Calculated properties

BiNiPt6 [P4/mmm] | HSE06 (remark: doubtful) | ΔHf: -0.20 eV atom⁻¹
Ge3Li2Tm3(130) surface [Cmcm], terminated by 2 Li, with Tm2Ge2 beneath | r2SCAN | Δz of surface Li (positive away from the slab center): 0.17 angstrom
BaOTeZn [P3m1] | r2SCAN+rVV10 | Ba 5p PDOS per atom integrated over occupied states: 5.9 | VBM-referenced center of mass of the occupied Ba 5p partial DOS: -11.71 eV | Zn 3d PDOS per atom integrated over occupied states: 9.9 | VBM-referenced center of mass of the occupied Zn 3d partial DOS: -6.33 eV | O 2p PDOS per atom integrated over occupied states: 5.4 | VBM-referenced center of mass of the occupied O 2p partial DOS: -1.91 eV
delta′-O3SiSr [P21/c], Sr_i defect, in the growth that favours it most | r2SCAN with HSE06 band edges (remark: further charges may be stable) | formation energy in the +2 charge state with the Fermi level at the valence band maximum: -2.94 eV | formation energy in the +1 charge state with the Fermi level at the valence band maximum: 1.95 eV | formation energy in the 0 charge state with the Fermi level at the valence band maximum: 6.83 eV
Pb2VO2(SeO3)2Cl [P21] | HSEsol | calculated minimum direct band gap: 2.71 eV
Au3Ba2Pb [Pmm2] | r2SCAN | atomic volume: 30.0 Å^3/atom
La2IrNi2 [Immm] | PET-OMat-S (machine-learned potential) | lowest optical phonon frequency at Γ (imaginary shown as negative): 73.14 cm^-1
KTP-type O5PTiTl | r2SCAN+rVV10, corrected for spin-orbit coupling | ΔHf: -2.58 eV atom⁻¹
rocksalt SeSn, p-type conduction | r2SCAN + SOC (remark: The undoped crystal's own electrons and holes change the coefficient by 10 μV/K or more up to 10¹⁸ per cm³ at 300 K, up to 10¹⁹ at 600 K and up to 10²⁰ at 900 K, and the second set's often at heavier doping and lower temperature too. Those values, of which some even have their sign reversed, hang on the gap, and on giving electrons and holes the same relaxation time. r2SCAN usually makes a gap too narrow. HSE06 gives these bands a gap of 0.20 eV) | 900 K Seebeck coefficient when doped to 1e+18 carriers per cubic centimeter: -6 μV K⁻¹ | 900 K Seebeck coefficient when doped to 1e+19 carriers per cubic centimeter: 20 μV K⁻¹ | 900 K Seebeck coefficient when doped to 1e+20 carriers per cubic centimeter: 163 μV K⁻¹ | 900 K Seebeck coefficient when doped to 1e+21 carriers per cubic centimeter: 103 μV K⁻¹
1L molybdenum disulfide supported on Td-MoTe2 | r2SCAN+rVV10 | unrelaxed work of separation W_sep: 0.274 J/m² | height of the monolayer above the substrate surface: 3.421 angstrom | work function Φ of the contact: 4.724 eV | vacuum level change (sheet-covered minus bare surface): 0.128 eV
NaLaFeWO6 [P21] | r2SCAN+U | La NQCC (absolute value): 57.3 MHz | highest-frequency La NQR line: 12.2 MHz | principal EFG component Vzz at the Fe site: 16.1 ×10²¹ V/m² | asymmetry parameter of the electric field gradient at Fe: 0.06 | principal EFG component Vzz at the W site: 15.3 ×10²¹ V/m² | asymmetry parameter of the electric field gradient at W: 0.06
Ga2SSeTe [Cc] | HSE06 | CBM effective mass: 0.40 m0
CrPd4Ag [Pmmm] | r2SCAN | ρλ product along the least favorable axis: 16.1 ×10⁻¹⁶ Ω m²
Na2BSO4F3 [P-1] | r2SCAN | single-axis rms displacement u_rms (Na, 298 K): 0.142 angstrom | single-axis rms displacement u_rms (B, 298 K): 0.114 angstrom | single-axis rms displacement u_rms (S, 298 K): 0.102 angstrom | single-axis rms displacement u_rms (O, 298 K): 0.129 angstrom | single-axis rms displacement u_rms (F, 298 K): 0.142 angstrom
rutile GeO2 | B3LYP | elastic stiffness coefficient c33: 568 GPa | elastic stiffness coefficient c44: 146 GPa | elastic stiffness coefficient c66: 243 GPa [measured: C33 599.4 GPa (rutile structure, 298 K), C44 161.5 GPa (single crystal, ultrasonics), C66 258.4 GPa (single crystal, ultrasonics)]
Gd3InO6 [R-3] | HSE06, on the structure from r2SCAN+rVV10 | ε∞: 3.76
CaCdYZn [P4mm] | SOGGA | atomic volume: 24.1 Å^3/atom
AmO15Sr4Ti5 [C2/m] | r2SCAN+U | density of states at the Fermi level: 0.17 per eV per atom
F6Li2MnV [R3] | r2SCAN+U | Curie temperature TC: 25 K | mean-field critical temperature: 35 K | ΘCW: -31 K | bandwidth of the spin-wave dispersion: 6.1 meV | spin-wave stiffness coefficient: 43 meV Å² | exchange stiffness parameter: 0.31 pJ/m
Rb3K2NaBr6 [C2/m] | r2SCAN+rVV10 | avg. Bader vol. (Rb): 29.1 Å3 | avg. Bader vol. (K): 21.8 Å3 | avg. Bader vol. (Na): 10.7 Å3 | avg. Bader vol. (Br): 47.5 Å3
tungsten diphosphide–silicon(001) interface | r2SCAN with HSE06 band edges (remark: this method failed its lab check) | φBn: 0.34 eV | φBp: 0.78 eV
Ca3Ge5O14Zn [P321] | r2SCAN | CBM effective mass: 0.40 m0
Au2CrFeS4 [P-3m1] | r2SCAN | ΔHf: -0.54 eV atom⁻¹
Pm-3m ScAl3(110) on C2/m MgMoO4(110) | r2SCAN+rVV10 (remark: this method failed a lab check: work of separation) | interfacial work of separation: 1.17 J/m²
BCu3Pd3 [Fd-3m] | r2SCAN | stiffness matrix element C11: 254 GPa | stiffness matrix element C12: 151 GPa | stiffness matrix element C44: 62.7 GPa
B2CaIrRu [I-4m2] | r2SCAN | ΔHf: -0.56 eV atom⁻¹
Ge4O9Sr [P321] | HSE06 | calculated minimum direct band gap: 5.21 eV
As2Be2SiTe [I-4m2] | r2SCAN+rVV10 | atomic volume: 19.9 Å^3/atom
Bi2BrO4Pr [P4/mmm] | r2SCAN + SOC | undoped conductivity σ divided by scattering time τ at 900 K: 0.0010 ×10¹⁸ per Ω m s
Rh2SbSr2 [C2/c] | r2SCAN | real part of the dielectric function at 633 nm: -0.88 | absorptive part ε2 of the complex permittivity for 633 nm light: 15
RbZn4As3 [P4/mmm] | r2SCAN | avg. Bader vol. (Rb): 28.6 Å3 | avg. Bader vol. (Zn): 14.9 Å3 | avg. Bader vol. (As): 30.3 Å3
Ba2NpO6Ti [Fm-3m] | r2SCAN+U | magnitude of the spin contribution to the neptunium magnetic moment in the presence of SOC: 2.43 μ_B